DFT results

Formula & Symmetry & Case & Method & Remark & Result & experimental value \\
\hline
wurtzite-stannite MgCu$_{2}$SiS$_{4}$ & - & Sb$_{\mathrm{S}}$ defect (site 2 of 3), 1 in 16 & r²SCAN+D3(BJ)-ATM & - & net spin moment of the cell 1 μB; largest spin moment on one atom 0.179 μB & - \\
RbSeH & P2$_{1}$/m & - & r²SCAN+rVV10 & - & energy of formation -0.83 eV per atom & - \\
ZrTiPdAu & P4mm & - & r2SCAN & - & calculated band gap with spin-orbit coupling 0.00 eV & - \\
Sr$_{2}$CoAl$_{2}$O$_{6}$ & C2/m & - & PET-OMat-S (machine-learned potential) & - & volume 13.8 Å³ per atom & - \\
ScAlW$_{3}$O$_{12}$ & P2$_{1}$3 & - & r2SCAN & with most of the surface rearranged & flatness of the equilibrium shape 1; elongation of the equilibrium shape 1; sphericity of the equilibrium shape 0.94 & - \\
Zn$_{2}$Mn$_{2}$Nb$_{2}$O$_{9}$ & P-3c1 & - & r²SCAN+U & - & distance to the next valence band of its spin 0.00 eV & - \\
Na$_{3}$Ag$_{3}$W$_{2}$O$_{6}$F$_{6}$ & R-3 & Nb$_{\mathrm{W}}$ defect & r²SCAN with HSE06 band edges & further charges may be stable & zero phonon line (electron capture at charge 0) 2.69 eV; relaxation energy (electron capture at charge 0) 0.68 eV; mean phonon energy (electron capture at charge 0) 66 meV; classical barrier to nonradiative capture (electron capture at charge 0) 1.47 eV; emission peak if radiative (electron capture at charge 0) 2.01 eV; emission width at 300 K (electron capture at charge 0) 0.54 eV & - \\
LuMnGe$_{2}$ & Cmmm & - & r2SCAN & - & energy of formation -0.55 eV per atom & - \\
C12H8CdN2O3S2 & P-1 & - & r²SCAN + spin-orbit coupling & - & valence spin splitting 0.00 meV; valence spin splitting coefficient α 0.00 eV Å; conduction spin splitting 0.00 meV; conduction spin splitting coefficient α 0.00 eV Å & - \\
MgY$_{2}$Cu & P4mm & on the lattice of MgY2Ag & PBEsol & doubtful: the cells may be in different spin or electronic states, so their differences needn't come from the stated change & mean Fermi velocity 2.849 10⁵ m/s; Drude plasma energy (in the basal plane) 3.905 eV & - \\
potassium metathioborate (KBS$_{2}$) & R-3c & (10-11) surface plane, 10.7 Å film & HSE06 & - & mean distance to the nearest neighbour 2.128 Å; distance between the film's outermost nuclei 10.42 Å; shortest distance between two atoms 1.742 Å & - \\
Fe$_{5}$Ir & C2/m & - & PBEsol & - & net moment 2.12 μB per atom & - \\
MgVP$_{2}$O$_{6}$N & C2 & - & r²SCAN+U & - & volume 10.5 Å³ per atom & - \\
SrRhO$_{3}$ & Cmcm & - & r2SCAN & - & calculated band gap 0.00 eV & - \\
Cr$_{2}$RhO$_{6}$ & Cmmm & - & SCAN & - & volume 9.7 Å³ per atom & - \\
(110) UCr$_{2}$Al$_{20}$ surface & Fd-3m & top layer CrAl, then 2 Al and, on the other side, top layer 2 Al, then 5 Al & r2SCAN & - & mean surface energy 1.25 J/m²; mean tensile surface stress averaged over directions 2.2 N/m & - \\
alpha-aluminum(III) oxide & R-3c & Mg$_{\mathrm{Al}}$-H$_{\mathrm{i}}$ & r2SCAN & - & metastable transition level above valence band (0/-1) 5.74 eV; metastable transition level above valence band (-1/-2) 4.62 eV & - \\
InNpO$_{4}$ & Cmmm & - & r²SCAN+U & - & energy above hull 44 meV/atom; density 8.37 g/cm³ & - \\
AgScSnSe$_{3}$ & Cmcm & - & r2SCAN & - & energy above hull 50 meV/atom; cohesive energy 3.92 eV/atom; density 5.60 g/cm³; formation energy with spin-orbit coupling -0.956 eV/atom & - \\
CdAu$_{2}$F$_{8}$ & C2/m & - & r²SCAN+rVV10+SOC & - & volume 14.7 Å³ per atom & CdAu2F8 (P4/mcc): volume = 15.55 Å³/atom (diffraction) \\
PrZrCl7 & P21 & - & r²SCAN+rVV10 & - & volume 27.4 Å³ per atom & - \\
SrCaTi$_{2}$N$_{4}$ & P4mm & - & PBEsol & - & lowest optical phonon at the zone centre (negative if imaginary) 109.1 cm⁻¹ & - \\
3R-moly disulfide & R3m & - & G₀W₀@r²SCAN (with r²SCAN's spin-orbit coupling added) & - & calculated least direct gap by G0W0 with spin-orbit coupling 2.02 eV; calculated excess of the least direct gap over the band gap by G0W0 with spin-orbit coupling 0.65 eV & - \\
geikielite (magnesium titanium trioxide) & - & -3% uniaxial strain along [0001] & B3PW91 & - & calculated band gap 5.58 eV & unstrained MgTiO3 (R-3): band gap = 3.7 eV (298 K) \\